crystal	space group	system	experiment	theory	remark	result
orthorhombic Sr₄RhTaO₈	Cmmm, No. 65	tantalum vacancy (VTa)	-	r2SCAN with HSE06 band edges	further charges may be stable	transition level ε(2-/4-) measured from the VBM 1.62 eV; transition level ε(2-/4-) measured down from the CBM 1.88 eV
Im-3m W(110) on P42/mnm ZnF2(100), fit 2	-	-	-	r2SCAN+rVV10	-	smallest cross-interface atomic separation 2.12 Å; interface dipole barrier -0.641 eV
fluorite-type LuH₂	Fm-3m, No. 225	-	band gap 0 eV (a metal, no gap)	LAK	-	computed bandgap energy 0.0 eV
cubic ordered Mg₀.₇₅Zn₀.₂₅Se	P-43m, No. 215	iron substituting for magnesium (FeMg), at the defect's most favorable μ limit	-	r2SCAN+rVV10 with HSE06 band edges	-	formation energy with the Fermi level at midgap 0.35 eV
rhombohedral CdSb₂PbO₆	R3, No. 146	-	-	r2SCAN	-	total (electronic + ionic) dielectric constant 11
orthorhombic Y₄AlTe	Pnma, No. 62	-	-	r2SCAN	-	average QTAIM charge of Y 1.12 e; average QTAIM charge of Al -2.68 e; average QTAIM charge of Te -1.79 e
B20 CoSi	P2₁3, No. 198	-	-	RPBE	-	Co spin moment 0.00 μB
monoclinic La₆Pt₅Au	C2/m, No. 12	-	-	r2SCAN	-	volume-normalized absorption cross section of a small nanosphere in water (400–700 nm) 23 μm²/μm³; volume-normalized absorption cross section of a small nanosphere in water (700–1350 nm) 4.0 μm²/μm³
orthorhombic WMo₂MnB₄	Amm2, No. 38	-	-	r2SCAN	-	elastic shear modulus 194 GPa; modulus of elasticity 476 GPa; negative ratio of transverse to axial strain 0.23; density 9.87 g/cc; incompressibility K 292 GPa; universal elastic anisotropy (AU) 0.14
monoclinic PtTe₅	P2/m, No. 10	-	-	r2SCAN+rVV10	-	elastic stiffness C11 60.3 GPa; elastic stiffness C12 42.5 GPa; elastic stiffness C13 22.4 GPa; elastic stiffness C22 118 GPa; elastic stiffness C23 27.0 GPa; elastic stiffness C33 57.6 GPa
triclinic C₂₁H₂₁NO	P1, No. 1	-	-	r2SCAN+rVV10 shifted to the HSE06 gap	-	principal index of refraction at λ = 589 nm with vibration direction 40° from c 1.70; index of refraction at 14° to the b-axis for a wavelength of 589 nm 1.90; refractive index at 589 nm for light polarized at 34° to a 2.04
wurtzite AlN	-	sulfur–nitrogen complex (S_N–Nᵢ)	-	HSE06	S_N–N_i(+4) has rearranged away from the named sites; S_N–N_i(+4) may not be converged	metastable transition level ε(4+/3+) measured from the VBM 1.61 eV; metastable transition level ε(4+/3+) measured down from the CBM 3.98 eV
monoclinic TaNbIr₂Sn₂	Pm, No. 6	193Ir Mössbauer effect	-	r2SCAN	-	mean IS (vs. metallic Ir) 1.08 mm/s
HgPuSnCl6	P312	-	-	r2SCAN+rVV10	-	energy above the convex hull 185 meV atom⁻¹; cohesive energy (E_coh) 3.26 eV atom⁻¹; density 4.70 g/cc
GaAlPAs	R3m	-3% uniaxial strain along [0001], other dimensions held	-	LDA	-	strain energy 10.16 meV atom⁻¹; σ (uniaxial, tension positive) -5.134 GPa
orthorhombic Zr₂Cu₄Si₃Ge	Amm2, No. 38	-	-	MACE-MPA-0 (machine-learned potential)	-	shear sound speed (polycrystalline) 3.167 km/s; Debye characteristic temperature from elastic data 429.7 K
orthorhombic PtSe₂	Cmcm, No. 63	-	PtSe2 (P-3m1): plasma energy 1.09 eV (in the basal plane, 10 K, Drude-Lorentz fit to infrared conductivity)	r2SCAN	-	plasma frequency ωp 5.85 eV; root-mean-square Fermi velocity 9.48 ×10⁵ m/s; interconnect figure of merit ρλ 14.3 ×10⁻¹⁶ Ω m²; lowest Drude plasma frequency 1.43 eV; largest principal value of ωp 9.91 eV; figure of merit ρλ along the optimal transport axis 5.08 ×10⁻¹⁶ Ω m²
orthorhombic Bi₁₄O₁₄(TeO₃)₄Te₃(100) slab	Fmm2, No. 42	-	-	r2SCAN+rVV10	-	surface energy per unit area 0.3 J/m2
fcc Fe	-	-	-	r2SCAN	has imaginary modes	minimum phonon frequency (negative if imaginary) -64 cm⁻¹; highest phonon frequency ω_max 326 cm⁻¹
shimazakiite-4O (Ca₂B₂O₅)	-	-	-	HSE06	-	computed Eg^dir 6.66 eV; computed band gap including spin-orbit coupling 6.55 eV
HgₓZn₁₋ₓSe (x = 0.5)–MgS₁₋ₓSeₓ (x = 0.8125) heterointerface, pseudomorphic on InP(001)	-	-	-	HSE06 + spin-orbit coupling	-	CBO (MgS₀.₁₈₇₅Se₀.₈₁₂₅ relative to Hg₀.₅Zn₀.₅Se) 1.580 eV; VBO (Hg₀.₅Zn₀.₅Se relative to MgS₀.₁₈₇₅Se₀.₈₁₂₅) 1.181 eV; computed band gap of Hg₀.₅Zn₀.₅Se 0.845 eV; computed band gap of MgS₀.₁₈₇₅Se₀.₈₁₂₅ 3.606 eV
orthorhombic Y₆Ag₅Al	Cmmm, No. 65	-	-	r2SCAN	-	plasma frequency ωp 3.11 eV; root-mean-square Fermi velocity 3.80 ×10⁵ m/s; interconnect figure of merit ρλ 20.7 ×10⁻¹⁶ Ω m²; lowest Drude plasma frequency 2.98 eV; largest principal value of ωp 3.21 eV; figure of merit ρλ along the optimal transport axis 19.4 ×10⁻¹⁶ Ω m²
α-Bi2O3	P21/c	-	-	r2SCAN	-	average QTAIM charge of Bi 1.87 e; average QTAIM charge of O -1.25 e
orthorhombic MgSeO₄	Cmcm, No. 63	chromium substituting for magnesium (CrMg)	-	r2SCAN with HSE06 band edges	further charges may be stable	E_ZPL (hole capture, initial charge 0) 3.80 eV; reorganization energy for hole capture by the q = 0 defect 1.18 eV; avg. phonon energy (h⁺ capture at q = 0) 70 meV; Huang–Rhys factor (lower bound) for hole capture in the 0 charge state 16.7; classical barrier for nonradiative hole capture in charge state 0 1.46 eV; peak emission energy Eem for hole capture at charge 0 (if radiative) 2.62 eV